PdBiAs$_{2}$ [C2/m] was studied in r²SCAN, where its Bi-site V$_{zz}$ equals 49.9 ×10²¹ V/m², its quadrupole asymmetry parameter for bismuth equals 0.60, its modulus of the bismuth nuclear quadrupole coupling e²Qq/h equals 510 MHz, its highest-frequency Bi NQR line equals 82.4 MHz, its As-site V$_{zz}$ equals -11.9 ×10²¹ V/m² and its quadrupole asymmetry parameter for arsenic equals 0.47.
Within an estimate of Ce³⁺'s light (PBEsol ΔSCF and a learned potential's force constants), Ca$_{3}$Al$_{2}$O$_{6}$ (C3A) [I4/mmm] (site: Ca1) is found to have an estimated Stokes shift of the Ce³⁺ emission of 0.22 eV.
Within GGA-PBEsol, MgCd3S2Se2 [R3m] is found to have a softest optical mode frequency at q = 0 (negative if unstable) of 28.70 cm⁻¹.
Within r2SCAN+U+rVV10, BiCuNi$_{2}$O$_{6}$ [Pc] is found to have a max. atomic moment of 1.65 Bohr magnetons, a net magnetization of 0.23 T and an energy by which FM order is favored over the best competing order of -81 meV per magnetic atom.
amorphous Al47B29Ti24 oxide was studied in r2SCAN with HSE06's shift (remark: a learned potential made the glass), where its calculated Tauc-plot optical bandgap equals 4.271 eV and its n(633 nm) equals 1.801.
Within r2SCAN+rVV10, FeSn$_{2}$TaO$_{8}$ [Immm] (remark: not the ground state; doubtful) is found to have a CBM effective mass of 4.29 m₀.
H migration by the interstitial mechanism in Si3N4 [P63/m] (β-phase, charge -1) was studied in r²SCAN, where its E$_{mig}$ along [0 0 1] equals 0.72 eV and its upper-bound estimate of the three-dimensional migration energy barrier equals 2.05 eV.
CaZn$_{2}$In$_{2}$ [I4/mmm] was studied in r²SCAN, where its ρλ along the worst axis equals 13.4 ×10⁻¹⁶ Ω m².
LaHSe [P63/mmc] was studied in r²SCAN, where its mean atomic volume equals 19.8 Å^3/atom.
Within r2SCAN+rVV10 with HSE06 band edges, a N$_\text{S}$ center in Cd$_{4}$SeS$_{3}$ [Pmn2$_{1}$] (2a site at (0, 0.83, 0.11)) is found to have a no. of unpaired e⁻ (charge +2) of 1, a no. of unpaired e⁻ (charge +1) of 0.00, a no. of unpaired e⁻ (charge 0) of 1 and a no. of unpaired e⁻ (charge -1) of 0.00.
CuPt3O8 [R-3m] (at 600 K) was studied in r2SCAN+rVV10, where its median group speed of heat-carrying modes in the direction of poorest heat conduction equals 1.2 km/s and its median relaxation time τ of the heat carriers in the most thermally resistive direction equals 28 ps.
Within rev-vdW-DF2, YInSe3 [Cmc21] is found to have a magnetic moment per atom of 0.00 μB per atom.